First-principles data

MnP-type nickel monosilicide | DFT-r2SCAN | energy of formation -0.47 eV/atom; vs experiment: formation enthalpy = -20.6 kcal/mol (298 K)
MgRuIrSn (F-43m) | r2SCAN+SOC | energy of formation -0.30 eV/atom
La₄Mn₃TiO₁₂ (P-1) | r2SCAN+U | energy of formation -3.20 eV/atom
ThPu₂O₆ (P-3m1) | DFT-r2SCAN | energy of formation -3.77 eV/atom
ZnIn2SnO6 (R3) | DFT-r2SCAN | energy of formation -1.77 eV/atom
WCoGe₂Si₂ (P4/mmm) | DFT-PBEsol | energy of formation -0.13 eV/atom
ScAgSn (Ima2) | DFT-r2SCAN | energy of formation -0.49 eV/atom
SnPbSb2O4ICl (Cm), 2 + 2 superlattice | DFT-PBEsol | energy of formation -1.24 eV/atom
Be5Hf (P6/mmm) | rSCAN | energy of formation -0.25 eV/atom
MgCl2·2H2O (C2/m) | r2SCAN+rVV10 | energy of formation -1.51 eV/atom; vs experiment: formation enthalpy = -1280 kJ/mol for MgH4(ClO)2, or -1.474 eV/atom (298.15 K, solution calorimetry)
FeNi₄In₅ (P4/mmm) | TM (remark: doubtful: it includes the strain energy of another functional's geometry) | energy of formation -0.10 eV/atom
ordered HgPbS₀.₅Se₀.₅Te (Cmm2) | PET-OMAD-S (machine-learned potential) | energy of formation -0.16 eV/atom
TiNiPtGa (F-43m) | DFT-r2SCAN | energy of formation -0.69 eV/atom
Ti2FeIr2CoAl2 (P-4m2) | MACE-MPA-0 (machine-learned potential) | energy of formation -0.78 eV/atom
Ti₄IrZn (P4/mmm) | optB88-vdW | energy of formation -0.45 eV/atom
Ni₂Co₃Te₃O₁₆ (Cm) | r2SCAN+U | energy of formation -1.02 eV/atom